First-principles data

- LaNb2Al4 (I4/mmm, No. 139): OFR2 formation energy from the elements -0.4 eV atom⁻¹
- AgAlOSe (P4/nmm, No. 129): RPA@r2SCAN formation energy from the elements -1.2 eV atom⁻¹
- Rb2KNpF8 (I-4m2, No. 119): r2SCAN+U formation energy from the elements -3.4 eV atom⁻¹
- AlBiSe (Cmc21, No. 36): DFT (r2SCAN) formation energy from the elements -0.5 eV atom⁻¹
- SrZn2P2 (P-3m1, No. 164): DFT (r2SCAN) formation energy from the elements -0.8 eV atom⁻¹
- BaPdPtSn2 (I-4m2, No. 119): DFT (r2SCAN) formation energy from the elements -0.8 eV atom⁻¹
- SrNbO3 (Cmcm, No. 63): DFT (r2SCAN) formation energy from the elements -3.0 eV atom⁻¹
- CsCl-type RuGa: r2SCAN+D3 formation energy from the elements -0.4 eV atom⁻¹; vs observed: formation enthalpy = -70.8 kJ/mol, or -0.3669 eV/atom (powder, high-temperature direct synthesis calorimetry)
- Ti4Nb3 (P21/m, No. 11): DFT (r2SCAN) formation energy from the elements 0.1 eV atom⁻¹
- Na2I3Br6 (C2/c, No. 15): r2SCAN+rVV10 formation energy from the elements -0.6 eV atom⁻¹
- Zr2Ag3Ge (Pmm2, No. 25): hybrid DFT (HSE06) formation energy from the elements -0.2 eV atom⁻¹
- Cu3NiO5 (C2/m): r2SCAN+U formation energy from the elements -0.8 eV atom⁻¹
- Ba15CaCu8O24 (C2, No. 5): hybrid DFT (HSE06) formation energy from the elements -2.0 eV atom⁻¹
- ZnCd4S2Te3 (R3m, No. 160): hybrid DFT (HSE06) formation energy from the elements -0.6 eV atom⁻¹
- MnNi15Zn4 (P4/mmm, No. 123): DFT (r2SCAN) formation energy from the elements -0.1 eV atom⁻¹
- MoPt2-type WPt2: DFT (r2SCAN) formation energy from the elements -0.3 eV atom⁻¹
- AgFeCl5 (C2/c): r2SCAN+U+rVV10 formation energy from the elements -0.7 eV atom⁻¹
- NbCo6Ga5 (Cmmm, No. 65): DFT (r2SCAN) formation energy from the elements -0.2 eV atom⁻¹
- Ag3Au2Zn9 (C2/m, No. 12): DFT (r2SCAN) formation energy from the elements -0.1 eV atom⁻¹
- ScNi2Pt2Au (Imm2, No. 44): hybrid DFT (HSE06) formation energy from the elements -0.6 eV atom⁻¹
- Cs3Ca2US6 (C2/m, No. 12): r2SCAN+rVV10 formation energy from the elements -1.9 eV atom⁻¹
- Sc3RuCo2Ga3 (P-62m, No. 189): SevenNet-l3i5 (machine-learned potential) formation energy from the elements -0.6 eV atom⁻¹
- TaMoAu2 (Pmmm): MS2 (remark: doubtful: it includes the strain energy of another functional's geometry) formation energy from the elements 0.1 eV atom⁻¹
- Mg2Co5Ge4 (Fmmm, No. 69): DFT (r2SCAN) formation energy from the elements 0.0 eV atom⁻¹